Computed values

Calculations on filled skutterudite Fe4LaSb12 with DFT (PBE) yield a G_iso of 57.1 GPa, an E (polycrystalline average) of 141 GPa, an isotropic Poisson's ratio of 0.231, an elastic tensor component C11 of 190 GPa, an elastic tensor component C12 of 35.6 GPa and an elastic tensor component C13 of 35.6 GPa. In experiments on Fe4LaSb12 (Im-3), the shear modulus is 57 GPa (skutterudite, 298 K, 99% dense), the Young's modulus is 141 GPa (skutterudite, 298 K, 99% dense) and the Poisson's ratio is 0.23 (skutterudite, 298 K, 99% dense).

With optB86b-vdW, we obtain for MAX-phase GaTi2N a G_iso of 113 GPa, an E (polycrystalline average) of 277 GPa, an isotropic Poisson's ratio of 0.221, an elastic tensor component C11 of 310 GPa, an elastic tensor component C12 of 83.0 GPa and an elastic tensor component C13 of 104 GPa.

Calculations on fcc Ir [Fm-3m] with LAK yield a G_iso of 223 GPa, an E (polycrystalline average) of 547 GPa, an isotropic Poisson's ratio of 0.227, an elastic tensor component C11 of 576 GPa, an elastic tensor component C12 of 212 GPa and an elastic tensor component C13 of 212 GPa. Experiment gives it a shear modulus of 209.9 GPa, a Young's modulus of 515 GPa (fcc), a Poisson's ratio of 0.26, a C11 of 580 GPa (single crystal, 300 K) and a C12 of 242 GPa (single crystal, 300 K).

With PBEsol+U, we obtain for rock-salt SmTe (4f electrons in the valence) a G_iso of 24.5 GPa, an E (polycrystalline average) of 60.1 GPa, an isotropic Poisson's ratio of 0.226, an elastic tensor component C11 of 97.7 GPa, an elastic tensor component C12 of 6.0 GPa and an elastic tensor component C13 of 6.0 GPa.

Calculations on dolomite CaMgC2O6 [R-3] with HSE06+D3 yield a G_iso of 49.7 GPa, an E (polycrystalline average) of 128 GPa, an isotropic Poisson's ratio of 0.289, an elastic tensor component C11 of 218 GPa, an elastic tensor component C12 of 73.4 GPa and an elastic tensor component C13 of 63.0 GPa. In experiments on it, the shear modulus is 45.7 GPa (dolomite, 298 K, Voigt-Reuss-Hill average), the Young's modulus is 116.6 GPa (dolomite), the Poisson's ratio is 0.3 (dolomite, isotropic polycrystalline average), the C11 is 205 GPa (dolomite), the C12 is 71 GPa (dolomite) and the C13 is 59 GPa (Brillouin scattering).

With rVV10, we obtain for FeSi-type CoSi a G_iso of 113 GPa, an E (polycrystalline average) of 288 GPa, an isotropic Poisson's ratio of 0.276, an elastic tensor component C11 of 359 GPa, an elastic tensor component C12 of 141 GPa and an elastic tensor component C13 of 141 GPa. In experiments on it, the C11 is 345.3 GPa (single crystal, 300 K) and the C12 is 131.3 GPa (single crystal, 300 K).

Calculations on cyanospinel K2CdC4N4 with r2SCANh yield a G_iso of 3.03 GPa, an E (polycrystalline average) of 8.57 GPa, an isotropic Poisson's ratio of 0.416, an elastic tensor component C11 of 22.1 GPa, an elastic tensor component C12 of 14.3 GPa and an elastic tensor component C13 of 14.3 GPa.

With DFT-LDA, we obtain for xenotime TbPO4 a G_iso of 66.7 GPa, an E (polycrystalline average) of 177 GPa, an isotropic Poisson's ratio of 0.324, an elastic tensor component C11 of 317 GPa, an elastic tensor component C12 of 38.6 GPa and an elastic tensor component C13 of 109 GPa.

Calculations on ZrSi2 [Cmcm] with BEEF-vdW yield a G_iso of 97.9 GPa, an E (polycrystalline average) of 234 GPa, an isotropic Poisson's ratio of 0.194, an elastic tensor component C11 of 238 GPa, an elastic tensor component C12 of 78.1 GPa and an elastic tensor component C13 of 88.3 GPa. In experiments on ZrSi2 (Cmcm), the Young's modulus is 262.82 GPa (293 K) and the Poisson's ratio is 0.22.

With r2SCAN+rVV10, we obtain for brucite MgO2H2 a G_iso of 45.6 GPa, an E (polycrystalline average) of 109 GPa, an isotropic Poisson's ratio of 0.201, an elastic tensor component C11 of 177 GPa, an elastic tensor component C12 of 50.4 GPa and an elastic tensor component C13 of 17.1 GPa. Experiment gives it a shear modulus of 35.8 GPa (Brillouin elastic constants), a C11 of 156.7 GPa (brucite, trigonal, single crystal, 300 K, Brillouin scattering), a C12 of 44.4 GPa (brucite (CdI2-type, trigonal), single crystal, 300 K, Brillouin spectroscopy) and a C13 of 12 GPa (brucite, trigonal, single crystal, 300 K, Brillouin scattering).

Calculations on CsCl-type ZnTm with r2SCAN+D3 yield a G_iso of 43.2 GPa, an E (polycrystalline average) of 109 GPa, an isotropic Poisson's ratio of 0.260, an elastic tensor component C11 of 112 GPa, an elastic tensor component C12 of 57.7 GPa and an elastic tensor component C13 of 57.7 GPa. Experiment gives ZnTm (Pm-3m) a shear modulus of 38.1 GPa (single crystal, 300 K, Hill average of measured single-crystal elastic constants), a Young's modulus of 97 GPa (single crystal, 300 K, Hill average of measured single-crystal elastic constants), a Poisson's ratio of 0.27 (single crystal, 300 K, Hill average of measured single-crystal elastic constants), a C11 of 103.03 GPa (300 K) and a C12 of 55.23 GPa (300 K).

Calculations on LiN3 [C2/m] with PBE0 yield a G_iso of 13.7 GPa, an E (polycrystalline average) of 36.2 GPa, an isotropic Poisson's ratio of 0.326, an elastic tensor component C11 of 62.8 GPa, an elastic tensor component C12 of 20.6 GPa and an elastic tensor component C13 of 11.5 GPa.

With revPBE+D3, we obtain for half-Heusler BiPdLa a G_iso of 36.8 GPa, an E (polycrystalline average) of 95.8 GPa, an isotropic Poisson's ratio of 0.300, an elastic tensor component C11 of 142 GPa, an elastic tensor component C12 of 48.5 GPa and an elastic tensor component C13 of 48.5 GPa. Experimentally, it has a Young's modulus of 83 GPa (half-Heusler, polycrystal, PEM).

With r2SCANh, we obtain for argutite (GeO2) a G_iso of 156 GPa, an E (polycrystalline average) of 392 GPa, an isotropic Poisson's ratio of 0.254, an elastic tensor component C11 of 348 GPa, an elastic tensor component C12 of 195 GPa and an elastic tensor component C13 of 188 GPa. In the lab, GeO2 (P42/mnm) shows a shear modulus of 150 GPa (tetragonal, isotropic average), a Young's modulus of 378 GPa (tetragonal, isotropic average), a Poisson's ratio of 0.256 (rutile, 293 K, Hill average of single-crystal elastic constants, ultrasonic pulse), a C11 of 337.2 GPa (single crystal, ultrasonics), a C12 of 188.2 GPa (single crystal, ultrasonics) and a C13 of 187.4 GPa (rutile structure, 298 K).

With vdW-DF2, we obtain for B1 KF a G_iso of 18.7 GPa, an E (polycrystalline average) of 47.4 GPa, an isotropic Poisson's ratio of 0.269, an elastic tensor component C11 of 75.7 GPa, an elastic tensor component C12 of 13.5 GPa and an elastic tensor component C13 of 13.5 GPa. As measured, KF (Fm-3m) has a shear modulus of 17 GPa (rocksalt), a Young's modulus of 41 GPa, a Poisson's ratio of 0.275 (isotropic average of measured elastic constants), a C11 of 67.06 GPa (single crystal, 240 K) and a C12 of 15 GPa (rocksalt).

Calculations on chalcopyrite GaCuTe2 [I-42d] with BLYP yield a G_iso of 22.4 GPa, an E (polycrystalline average) of 56.0 GPa, an isotropic Poisson's ratio of 0.252, an elastic tensor component C11 of 57.6 GPa, an elastic tensor component C12 of 28.0 GPa and an elastic tensor component C13 of 27.6 GPa. Experimentally, it has a Young's modulus of 60.4 GPa (chalcopyrite, ultrasound).

With DFT (PBEsol), we obtain for orthorhombic SnSe [Pnma] a G_iso of 22.4 GPa, an E (polycrystalline average) of 55.9 GPa, an isotropic Poisson's ratio of 0.246, an elastic tensor component C11 of 72.4 GPa, an elastic tensor component C12 of 14.8 GPa and an elastic tensor component C13 of 18.4 GPa. Experimentally, it has a shear modulus of 9.7 GPa (ultrasonic pulse echo), a Young's modulus of 39 GPa (α) and a Poisson's ratio of 0.22 (α).

Calculations on B1 PbSe with r2SCAN+D3 yield a G_iso of 30.6 GPa, an E (polycrystalline average) of 77.2 GPa, an isotropic Poisson's ratio of 0.261, an elastic tensor component C11 of 137 GPa, an elastic tensor component C12 of 12.1 GPa and an elastic tensor component C13 of 12.1 GPa. When PbSe (Fm-3m) is measured, the shear modulus is 25.3 GPa (rock salt, ultrasonic sound velocity), the Young's modulus is 65.2 GPa (300 K, from measured sound speeds, ultrasonic pulse-echo), the Poisson's ratio is 0.291 (isotropic average of measured elastic constants), the C11 is 123.7 GPa (300 K) and the C12 is 19.3 GPa (300 K).